formula, space group, system, theory, remark, result, experiment
"Mg(0001)/ZrSi2(021) junction, fit 4", -, -, r2SCAN+rVV10, -, work of separation per unit area 1.74 J/m²; shortest interatomic distance across the interface 2.51 Å; work function of Mg minus that of ZrSi2 -1.03 eV, -
Rb2AgPa2Se6, #12, -, r2SCAN+rVV10, -, energy offset ΔE to the next same-spin valence band 1.21 eV; ΔE to VB top of opposite spin 1.19 eV, -
Zr54Cu46 amorphous alloy, -, -, r²SCAN, a learned potential made the glass; this method failed its lab check, thermal conductivity at 600 K 9.66 W/m-K, -
Sr2VO3(PO4), Cm, -, r²SCAN, signs depend on the cell's orientation, optical-phonon contribution to the Pockels tensor element r11 -2.11 pm/V; optical-phonon contribution to the Pockels tensor element r13 1.06 pm/V; optical-phonon contribution to the Pockels tensor element r51 0.19 pm/V; optical-phonon contribution to the Pockels tensor element r62 0.53 pm/V; optical-phonon contribution to the Pockels tensor element r53 -0.11 pm/V; optical-phonon contribution to the Pockels tensor element r31 0.32 pm/V, -
Ba4AgZn, #123, -, r2SCAN+rVV10, -, magnetic moment per atom 0.11 μ_B/atom, -
MgScGaS4, #62, -, r²SCAN, without LO-TO splitting, top zone-centre optical mode 406 cm-1, -
Mg2PdO4, Cmmm, at 300 K, r²SCAN, -, phonon frequency below which 50% of the heat is carried 135 cm-1; phonon frequency below which 90% of the heat is carried 299 cm-1, -
Hf3NbSe8, R-3m, -, r2SCAN+rVV10, -, calculated E_gap with SO coupling 0.00 eV, -
WV4C5, #187, -, AM05, -, calculated energy band gap 0.00 eV, -
Cs4Cu6S5, P31m, -, r2SCAN+rVV10, -, "effective mass of holes in the a–b plane 2.5 m₀; c-axis hole mass mh,c 7.7 m₀", -
MgGaVO4, #91, -, r2SCAN+U, -, maximum sphere-projected spin moment 1.51 μ_B; average spin splitting within 1 eV below the valence band maximum 0.040 eV; average spin splitting in the lowest 1 eV of unoccupied states 0.032 eV; min E(other magnetic orders) − min E(altermagnetic orders) 0.2 meV per magnetic atom, -
Cu2O, Pn-3m, -, r2SCAN shifted to the HSE06 gap, -, refractive index extrapolated to infinite wavelength 2.59; high-frequency dielectric constant ε∞ 6.70; n(589 nm) 2.83; direct optical absorption onset E_onset at 1 μm⁻¹ 2.67 eV; calculated E_onset − Eg 0.64 eV; direct optical absorption onset E_onset at 10 μm⁻¹ 2.86 eV, "refractive index = 2.849 (cuprite, red light), electronic permittivity = 6.46"
Cu2ZnSiTe3S, #8, -, r2SCAN + SOC, "The undoped crystal's own electrons and holes change the coefficient by 10 μV/K or more up to 10¹⁸ per cm³ at 600 K and up to 10¹⁹ at 900 K, and the second set's often at heavier doping and lower temperature too. Those values, of which some even have their sign reversed, hang on the gap, and on giving electrons and holes the same relaxation time. r2SCAN usually makes a gap too narrow. HSE06 gives these bands a gap of 1.02 eV", undoped Seebeck coefficient α at room temperature (scattering rate ∝ DOS) -470 uV/K; undoped Seebeck coefficient α at 600 K (scattering rate ∝ DOS) -339 uV/K; undoped Seebeck coefficient α at 900 K (scattering rate ∝ DOS) -263 uV/K, -
TiW2AlC2, #194, "(0001) surface, Al termination above W", r²SCAN, -, work function φ 4.48 eV, -
ZrMo2O8, #15, -, HSE06, -, calculated energy band gap 4.35 eV, -
BaHfBi2, #166, ε_biax = +2% in the (0001) plane, GGA-PBEsol, -, lowest optical-branch frequency at the BZ center (negative for an imaginary mode) 73.00 cm-1, -